| Crystal | Symmetry | System | observed | Functional | Remark | Result |
|---|---|---|---|---|---|---|
| FrAcSe₂ (francium actinium selenide) | R3̄m | - | - | r²SCAN+rVV10 | - | average net Bader charge per Fr atom 0.78 e; average net Bader charge per Ac atom 2.01 e; average net Bader charge per Se atom -1.40 e |
| As3 Ga4 In2 Sb3 | P3m1 | - | - | r2SCAN meta-GGA | - | frequency of the lowest Γ-point optical mode (negative values denote imaginary frequencies) 28.94 cm⁻¹; average κL at 300 K 15.36 W m⁻¹ K⁻¹; lattice contribution to the thermal conductivity normal to the c axis at 300 K 17.31 W m⁻¹ K⁻¹; isotopically pure lattice thermal conductivity κ_pure at 300 K, averaged over x, y and z 15.52 W m⁻¹ K⁻¹ |
| beta-zirconium diiodide | - | - | - | r²SCAN+rVV10 shifted to the HSE06 gap | - | refractive index along the a axis at 589 nm 2.68; refractive index along the b axis at 589 nm 3.59; index of refraction along c at a wavelength of 589 nm 2.81 |
| Rb₃AcTh₂Te₆ (rubidium actinium thorium telluride) | C2/m | - | - | r²SCAN+rVV10 | - | Ac 6d PDOS at EF (states/eV/Ac atom) 1.38; Ac 5f PDOS at EF (states/eV/Ac atom) 0.074; Th 6d PDOS at EF (states/eV/Th atom) 1.60; Th 5f PDOS at EF (states/eV/Th atom) 0.53; Te 5s PDOS at EF (states/eV/Te atom) 0.004; Te 5p PDOS at EF (states/eV/Te atom) 0.098 |
| Ta-Nb compound TaNb₉ | P4/mmm | - | - | DFT (PBEsol) | - | compression modulus 187 GPa |
| Sc3Hf2Zr | P21/m | - | - | r2SCAN meta-GGA | - | ε1 at 633 nm 4.9; ε2 at 633 nm 21 |
| V-Pd-Ni-Ru compound V₂Pd₈NiRu | C2/m | uniaxial [010] strain of +0.8% | - | DFT (PBEsol) | without LO-TO splitting | highest-frequency Γ mode without LO–TO splitting 248 cm⁻¹ |
| ThSi | Pnma | - | a = 7.88, b = 4.15, c = 5.89 Å (diffraction, on the paper's own axes) | HSE06 hybrid DFT | - | cell parameter a 7.903 Å; unit-cell parameter b 4.145 Å; cell length c 5.910 Å |
| Na₃Pb₂US₆ (sodium lead uranium sulfide) | C2/m | - | - | r2SCAN meta-GGA | - | shortest U–S bond length 2.63 Å; shortest Na–S bond length 2.86 Å; shortest Pb–S bond length 2.93 Å |
| Rb₃LaCe₂Te₆ (rubidium lanthanum cerium telluride) | C2/m | - | - | r²SCAN+rVV10 | - | Ce-site μ_spin magnitude (incl. SOC) 1.04 Bohr magnetons |
| HfTi₃O₈ (hafnium titanium oxide) | P1̄ | valence-band holes | - | r²SCAN+SOC | - | thermoelectric power (TEP) at 900 K with doping of 1e+18 per cubic centimetre 804 uV/K; thermoelectric power (TEP) at 900 K with doping of 1e+19 per cubic centimetre 605 uV/K; thermoelectric power (TEP) at 900 K with doping of 1e+20 per cubic centimetre 407 uV/K; thermoelectric power (TEP) at 900 K with doping of 1e+21 per cubic centimetre 212 uV/K |
| MoW3Se12 | R-3 | - | - | PET-OMAD-S (machine-learned potential) | - | compression modulus 77 GPa |
| P63/mmc BaAgSb(0001) on P63/mmc GaSe(0001) | - | - | - | r²SCAN+rVV10 | - | work of separation 0.376 J/m2; minimum atom–atom distance between film and substrate 3.33 Å; interface dipole barrier -2.06 eV |
| Bi2Al4O9 | Pbam | (010) surface | - | r2SCAN meta-GGA | - | surface ionization potential 5.88 eV |
| Fe-Ga compound FeGa₅ | I4/mcm | - | - | r2SCAN meta-GGA | - | compression modulus 82 GPa |
| cubic spinel CuIn₅S₈ | - | (110) slab, terminated by a half-occupied layer of In₂S₄, with CuIn₃S₄ beneath, from the bulk band edges | - | HSE06 hybrid DFT | - | surface electron affinity χ 5.28 eV |
| Ba₂CaSe₃ (barium calcium selenide) | Fddd | - | - | r²SCAN+rVV10 | - | effective mass of electrons 0.43 m_0 |
| LiC(101)/NaErS₂(101̄4) | - | - | - | r²SCAN+rVV10 | - | work of separation 0.65 J/m2; minimum atom–atom distance between film and substrate 2.39 Å; interface dipole barrier -0.85 eV |
| Sc-Ru-Al compound ScRu₂Al | Imm2 | - | - | r2SCAN meta-GGA | - | worst-axis resistivity scaling figure of merit ρ0 × λ 25.0 ×10⁻¹⁶ Ω m² |
| Cl1 Cu1 I2 | P2₁/m | - | - | r²SCAN+rVV10 | - | electron effective mass along [010] 1.0 m_0; conduction-band effective mass at 13° from [101] 2.7 m_0; me* along [101̄] 6.7 m_0 |
| C3 Ca3 Cl2 | Cmcm | - | - | r2SCAN meta-GGA | - | average atomic basin volume of calcium from Bader analysis 13.3 Å^3; average atomic basin volume of carbon from Bader analysis 16.9 Å^3; average atomic basin volume of chlorine from Bader analysis 28.7 Å^3 |
| BaCa₃Te₄ (barium calcium telluride) | P6₃/mmc | - | - | r²SCAN+rVV10 | - | mn* parallel to the (001) plane 0.53 m_0; electron effective mass along c 0.42 m_0 |
| La₂SiO₅(010)/PtO₂(110) | - | - | - | r²SCAN+rVV10 | - | work of separation 1.58 J/m2; minimum atom–atom distance between film and substrate 1.99 Å; interface dipole barrier -2.23 eV |
| Na2V2(PO4)(SO4)F3 | F222 | - | - | r²SCAN+U | - | formation enthalpy -2.52 eV/atom |